Calculated properties

crystal & symmetry & system & functional & result & observed \\
\hline
SrCaNBr & P2/m & - & PET-OMAD-S (machine-learned potential) & mean linear thermal expansion coefficient at 300 K 18.12 10⁻⁶/K; mean Grüneisen parameter at 300 K 1.600; heat capacity at constant pressure at 300 K 94.60 J/(mol K); entropy at 298.15 K 132.64 J/(mol K) & - \\
MoCo2Al & Fm-3m & (110) surface, 6.2 Å film & PBEsol+DMFT & electronic heat capacity coefficient γ 12.392 mJ/(mol K²) & - \\
α-Sr2VO4 & I4/mmm & -1% biaxial strain in the (100) plane & PBEsol+DMFT & electronic heat capacity coefficient γ 34.258 mJ/(mol K²) & - \\
Mg5Ba & P6/mmm, hexagonal & - & r²SCAN & energy above hull 7 meV/atom; cohesive energy 1.84 eV/atom; states at Fermi level 0.56 per eV per atom; unenhanced Sommerfeld coefficient 7.98 mJ/(mol K²); density 2.45 g/cm³ & - \\
GaFe4V3 & Pmmm, orthorhombic & - & PBEsol+DMFT & electronic heat capacity coefficient γ 65.192 mJ/(mol K²) & - \\
In2Ir & I4/mcm, tetragonal & - & r²SCAN & energy above hull 45 meV/atom; cohesive energy 4.21 eV/atom; states at Fermi level 0.46 per eV per atom; unenhanced Sommerfeld coefficient 3.24 mJ/(mol K²); density 11.59 g/cm³; formation energy with spin-orbit coupling -0.221 eV/atom & - \\
tetragonal AlPt3 & P4/mbm, tetragonal & - & r²SCAN & energy above hull 0.0 meV/atom; cohesive energy 5.89 eV/atom; states at Fermi level 0.51 per eV per atom; unenhanced Sommerfeld coefficient 4.84 mJ/(mol K²); density 17.23 g/cm³; formation energy with spin-orbit coupling -0.706 eV/atom & formation enthalpy = -280 kJ/mol, or -0.7255 eV/atom (quoted from the de Boer 1988 and Pretorius 1991 compilations); AlPt3 (phase not stated): density = 17.453 g/cm³ (X-ray) \\
Rh2K3O6 & R-3, rhombohedral & - & r²SCAN & energy above hull 0.0 meV/atom; cohesive energy 4.04 eV/atom; states at Fermi level 0.11 per eV per atom; unenhanced Sommerfeld coefficient 2.8 mJ/(mol K²); density 3.95 g/cm³ & - \\
La2Pt4GeP3 & P-4m2 & - & r²SCAN & energy above hull 93 meV/atom; cohesive energy 5.55 eV/atom; states at Fermi level 0.35 per eV per atom; unenhanced Sommerfeld coefficient 8.2 mJ/(mol K²); density 11.08 g/cm³; formation energy with spin-orbit coupling -1.076 eV/atom & - \\
MnCuCs2Se4 & Fddd, orthorhombic & - & r2SCAN+rVV10 & energy above hull 65 meV/atom; cohesive energy 3.37 eV/atom; states at Fermi level 0.08 per eV per atom; unenhanced Sommerfeld coefficient 1.44 mJ/(mol K²); density 4.70 g/cm³ & - \\
CrIr3 & Pm-3m & -0.75% biaxial strain in the (110) plane & PBEsol+DMFT & electronic heat capacity coefficient γ 16.824 mJ/(mol K²) & - \\
Ti2CrO5 & P-1, triclinic & - & harmonic phonons (r2SCAN+U, with PBEsol+U's Born charges) & ratio of the lowest phonon gap's upper edge to its lower (1 if there is no gap) by r2SCAN+U 1; zero-point energy by r2SCAN+U 74.5 meV per atom; vibrational entropy at 298 K by r2SCAN+U 120.0 J/(mol K); harmonic heat capacity at 298 K by r2SCAN+U 145.6 J/(mol K) & - \\